Calculated properties

Crystal & Space group & System & Method & Cell volume per atom [A^3/atom] & expt. \\
\hline
YbCd$_{2}$Sb$_{2}$ & P-3m1 & - & DFT (r2SCAN) & 28.4 & - \\
HgZnTe$_{2}$ & R3m & - & DFT (PBEsol) & 31.2 & - \\
Rb$_{2}$HgSnS$_{4}$ & I-42m & - & DFT (r2SCAN) & 28.0 & - \\
zinc-blende GaP & F-43m & -1.6% biaxial strain in the (001) plane & DFT (PBE) & 20.8 & unstrained GaP (F-43m): volume 20.24 Å³/atom (diffraction) \\
HfTiWC$_{2}$ & R3m & - & MACE-MPA-0 (machine-learned potential) & 12.4 & - \\
NaCl-type SrS & - & - & PET-OMAD-S (machine-learned potential) & 26.6 & volume 27.14 Å³/atom (diffraction) \\
c-BAs & - & - & DFT (LDA) & 13.4 & volume 13.63 Å³/atom (diffraction) \\
BiGaN2 & P-4m2 & - & DFT (PBEsol) & 15.4 & - \\
MgTa$_{2}$O$_{6}$ & P-31m & - & PBE0 & 11.7 & MgTa2O6 (P42/mnm): volume 11.38 Å³/atom (diffraction) \\
EuRe$_{2}$ & Fd-3m & - & DFT (r2SCAN) & 19.0 & - \\
As5N2S8Cl5 & P1 & - & r2SCAN+D4 & 26.0 & - \\
VO & Cm & - & r2SCAN+U & 10.0 & VO (Fm-3m): volume 8.74 Å³/atom (diffraction) \\
TaNb$_{2}$ & I4/mmm & - & DFT (PBE) & 18.1 & - \\
RbAlGe2O6 & C2/m & - & DFT (r2SCAN) & 14.3 & - \\
NaBiTc$_{2}$O$_{6}$ & Pmc2$_{1}$ & - & DFT (r2SCAN) & 11.9 & - \\
orthorhombic KMnO₂ & No. 51 & - & r2SCAN+U+rVV10 & 12.9 & - \\
PbBrCl & Imma & - & r2SCAN+rVV10 & 30.5 & - \\
YPt$_{2}$ & Fd-3m & - & DFT (r2SCAN) & 18.6 & volume 18.34 Å³/atom (diffraction) \\
Pt$_{2}$In$_{3}$ & P-3m1 & - & DFT (PBEsol) & 19.8 & - \\
fcc Ag & - & at 4.5 gigapascals & DFT (r2SCAN) & 16.6 & Ag (Fm-3m) at ambient pressure: volume 17.06 Å³/atom (diffraction) \\
Ta$_{3}$NbC$_{4}$ & I4/mmm & - & DFT (PBEsol) & 11.0 & - \\
HfTi$_{2}$C$_{3}$ & P-3m1 & - & PET-OMat-S (machine-learned potential) & 11.0 & - \\
Ta & Im-3m & (001) biaxial strain, ε = +0.5% & DFT (r2SCAN) & 18.1 & unstrained Ta (Im-3m): volume 18.01 Å³/atom (diffraction) \\
YCoNiP2 & I-4m2 & - & DFT (r2SCAN) & 13.9 & - \\
HfSn$_{2}$O$_{6}$ & P4$_{2}$/mnm & - & DFT (r2SCAN) & 12.3 & - \\
TaNbMo$_{2}$ & Cmm2 & - & DFT (r2SCAN) & 16.7 & - \\
Pt$_{3}$Sb & I4/mmm & - & DFT (r2SCAN) & 16.9 & - \\
AuAgLi2 & Fm-3m & - & r2SCAN+rVV10 & 14.7 & - \\
RbTaF$_{5}$ & C2/c & - & r2SCAN+rVV10 & 16.4 & - \\
HfMnAs$_{2}$ & P3m1 & - & DFT (r2SCAN) & 22.0 & - \\
Li2La2AsI5 & Cmmm & - & r2SCAN+rVV10 & 35.5 & - \\
Dy$_{3}$Mn$_{2}$B$_{3}$C$_{3}$ & P6$_{3}$/m & - & DFT (PBE) & 13.3 & - \\